DFT results

orthorhombic Sc2HfN (scandium hafnium nitride) (Immm), +1.2% (001) biaxial strain | PET-OMat-S (machine-learned potential) | average volume per atom: 18.3 Å^3/atom
cubic MgHfIrGa intermetallic (F-43m) | BLYP | average volume per atom: 17.7 Å^3/atom
monoclinic RbNaMgO2 (rubidium sodium magnesium oxide) (C2/c) | PBEsol+D3(BJ) | average volume per atom: 15.2 Å^3/atom
triclinic C7H11N3O3 (P-1) | r2SCAN+rVV10 | average volume per atom: 8.6 Å^3/atom [measured: volume 9.30 Å³/atom (293 K, diffraction)]